rhombohedral MgCoF₆ (space group R-3, #148) by r²SCAN+U shifted to the HSE06 gap → static index of refraction (electronic only) 1.70, high-frequency dielectric constant ε_∞ 2.89, index of refraction n for 589 nm light 1.75, static electronic birefringence 0.005, birefringence (λ = 589 nm) 0.006, Abbe value 18
orthorhombic La₂SnO₂S₃ (space group Pnma, #62), holes by r²SCAN+SOC → absolute Seebeck coefficient S(T = 900 K) at doping level N = 1e+18 cm⁻³ 728 μV/K, absolute Seebeck coefficient S(T = 900 K) at doping level N = 1e+19 cm⁻³ 530 μV/K, absolute Seebeck coefficient S(T = 900 K) at doping level N = 1e+20 cm⁻³ 337 μV/K, absolute Seebeck coefficient S(T = 900 K) at doping level N = 1e+21 cm⁻³ 164 μV/K
orthorhombic Rh₄PtB₂ (space group Ima2, #46) by r²SCAN → N(E_F) including spin-orbit coupling 0.95 per eV per atom, binding energy per atom relative to free atoms (SOC included) 5.71 eV atom⁻¹
tetragonal FeVSe₂ (space group P-4m2, #115), absolute temperature 300 K by r²SCAN+rVV10 → median MFP of heat-carrying phonons 49 nm, median heat-carrier speed 2.1 km s⁻¹, median phonon lifetime (heat-carrying modes) 19 ps
monoclinic KAlTiGeO₆ (space group C2, #5) by r²SCAN → magnetic moment per atom 0.00 Bohr magnetons per atom
BeCd3S2Se2 (space group R3m) by HSE → lowest zone-centre optic mode frequency (negative when imaginary) 31.52 cm⁻¹
β-Al0.75In0.25GaO3/β-Al0.75In0.5Ga0.75O3 on β-Al0.75In0.5Ga0.75O3(010) by a dielectric-dependent hybrid+SOC (remark: this method failed a lab check: barrier for holes) → VBM of β-Al₀.₇₅In₀.₂₅GaO₃ relative to β-Al₀.₇₅In₀.₅Ga₀.₇₅O₃ 0.00291 eV
orthorhombic Ni(O₂)₂F₂ (space group Pca2₁, #29), (010) face, a half-occupied layer of O termination above O, F, Ni, O, OF, OF, O, Ni, F, O, 2 O and O, from the bulk band edges by HSE → valence band maximum below the vacuum level 8.16 eV
monoclinic Sc₃ZrS₄ (space group P2/c, #13) by r²SCAN → d_NN(Sc–S) 2.54 Å, d_NN(Zr–S) 2.58 Å
NaCl-type thulium bismuthide by r²SCAN+rVV10 (remark: without LO-TO splitting) → highest phonon wavenumber at q = 0 (without LO–TO splitting) 119 cm⁻¹
monoclinic AgGaSeS (space group Cc, #9), (11-1) face, Ag termination above S and, on the other side, Se termination above Ga by r²SCAN → γ_avg 0.40 J/m2, average isotropic surface stress (positive = tensile) 0.0 N/m
BaBPO5 (space group P3221), K on Ba's site, in the growth that favours it most by r²SCAN with HSE06 band edges (remark: further charges may be stable) → ΔE_f(q = 0) with the Fermi energy at the VBM 1.19 eV, ΔE_f(q = -1) with the Fermi energy at the VBM 2.61 eV
normal spinel magnesium gallate, (100) face, slab: large by the study of adsorption in HSE06+D4 (starting from r²SCAN's structures) → ΔE_ads(OH) at the HSE06-D4 level 2.06 eV
hexagonal Zr₅Sn₃C (space group P6₃/mcm, #193) by r²SCAN → DOS at the Fermi level 0.64 per eV per atom
monoclinic Gd₄B₄O₁₁F₂ (space group C2/c, #15) by r²SCAN → F_vib including zero-point energy at 50 K 90 meV atom⁻¹, F_vib including zero-point energy at 100 K 89 meV atom⁻¹, F_vib including zero-point energy at 200 K 81 meV atom⁻¹, F_vib including zero-point energy at 298 K 66 meV atom⁻¹, F_vib including zero-point energy at 600 K -9 meV atom⁻¹, F_vib including zero-point energy at 1000 K -161 meV atom⁻¹
LiGa (110) deposited on ScPtSb (110) by r²SCAN+rVV10 → shortest film–substrate distance 2.57 Å, interface dipole barrier 0.31 eV
monoclinic Pd₂Pt₈Zn (space group C2/m, #12) by r²SCAN → 4d orbital population per Pd atom (occupied states) 9.3, Pd 4d-band center vs. E_F (occupied states) -2.78 eV, 5d orbital population per Pt atom (occupied states) 9.0, Pt 5d-band center vs. E_F (occupied states) -3.32 eV, 3d orbital population per Zn atom (occupied states) 10, Zn 3d-band center vs. E_F (occupied states) -7.20 eV
two-layer pseudowollastonite (calcium metasilicate) (space group C2/c, #15), holes by r²SCAN+SOC → absolute Seebeck coefficient S(T = 300 K) at doping level N = 1e+18 cm⁻³ 711 μV/K, absolute Seebeck coefficient S(T = 300 K) at doping level N = 1e+19 cm⁻³ 513 μV/K, absolute Seebeck coefficient S(T = 300 K) at doping level N = 1e+20 cm⁻³ 316 μV/K, absolute Seebeck coefficient S(T = 300 K) at doping level N = 1e+21 cm⁻³ 133 μV/K
tetragonal Sn₂SbSe (space group P4/mmm, #123) by r²SCAN+rVV10 → DOS at the Fermi level 0.40 per eV per atom
hexagonal RaPtO₃ (space group P6₃mc, #186) by r²SCAN shifted to the HSE06 gap → static index of refraction (electronic only) 2.17, high-frequency dielectric constant ε_∞ 4.71, index of refraction n for 589 nm light 2.23, static electronic birefringence 0.265, birefringence (λ = 589 nm) 0.292, Abbe value 25
LaGdO3 (space group Pnma), site: Gd by an estimate of Ce³⁺'s light (r²SCAN+U ΔSCF and a learned potential's force constants, scaled to measurement) → estimated Ce³⁺ 5d–4f photoluminescence (PL) energy 2.24 eV
trigonal ordered Mg₀.₂₅Cd₀.₇₅Te (space group P3m1, #156) by LDA → calculated energy band gap 0.91 eV
rhombohedral Sb₂Se₂Te (space group R3m, #160), Cl replacing Se (6-fold site), sublattice concentration 1/14 by rVV10 → substitutional energy -0.56 eV
alpha-cesium chloride (space group Pm-3m, #221), (211) face, a half-occupied layer of CsCl termination above CsCl by r²SCAN+rVV10 → vertical relaxation of surface cesium (negative towards the centre of the slab) 0.02 Å, vertical relaxation of surface chlorine (negative towards the centre of the slab) 0.00 Å
monoclinic Fe₂ScCl₈ (space group Cm, #8) by HSE → calculated direct gap E_g^dir 1.58 eV
diamond cubic silicon (space group Fd-3m, #227), In at a substitutional site next to In at a substitutional site by HSE → binding energy of the complex for Fermi level at the valence band maximum (energy cost of separating the pair) 1.07 eV, binding energy of the complex for Fermi level in the middle of the gap (energy cost of separating the pair) 0.20 eV, binding energy of the complex for Fermi level at the conduction band minimum (energy cost of separating the pair) -0.60 eV, binding energy of the complex for neutral defects (energy cost of separating the pair) 1.07 eV
amorphous TiO2, S on Ti's site by HSE (remark: this method failed its lab check; a learned potential made the glass; the carrier often lies away from the defect) → site-to-site spread (1σ) of the (+2/+1) transition level above the valence band maximum 0.09 eV, site-to-site spread (1σ) of the (+1/0) transition level above the valence band maximum 0.28 eV, site-to-site spread (1σ) of the (0/-1) transition level above the valence band maximum 0.17 eV
rhombohedral Sc₃NbNi₈ (space group R3m, #160) by r²SCAN → width of the hyperbolic region 0.00 eV, avg. Im ε_inter for λ from 800 to 2500 nm 62
orthorhombic Ca₄Al₅Ge₆ (space group Cmc2₁, #36) by r²SCAN → volume 21.6 Å3/atom
monoclinic Sr₂Ca(BO₃)₂ (space group C2/m, #12), holes by r²SCAN+SOC → (PF/τ)_max (300 K) 10 ×10¹⁰ W/(m K² s), (PF/τ)_max (600 K) 21 ×10¹⁰ W/(m K² s), (PF/τ)_max (900 K) 29 ×10¹⁰ W/(m K² s)
monoclinic AgIrF₅ (space group C2/c, #15), absolute temperature 300 K by r²SCAN → κ_L along a 1.2 W/mK, lattice contribution to the b-axis thermal conductivity 0.45 W/mK, lattice thermal conductivity along the c axis 0.90 W/mK
trigonal BiSnSbO₆ (space group P-31c, #163), vacancy on the Sn sublattice by HSE → (2-/-) charge transition level above the VBM 1.01 eV, (2-/-) charge transition level below the CBM 2.43 eV, (4-/2-) charge transition level above the VBM 1.03 eV, (4-/2-) charge transition level below the CBM 2.42 eV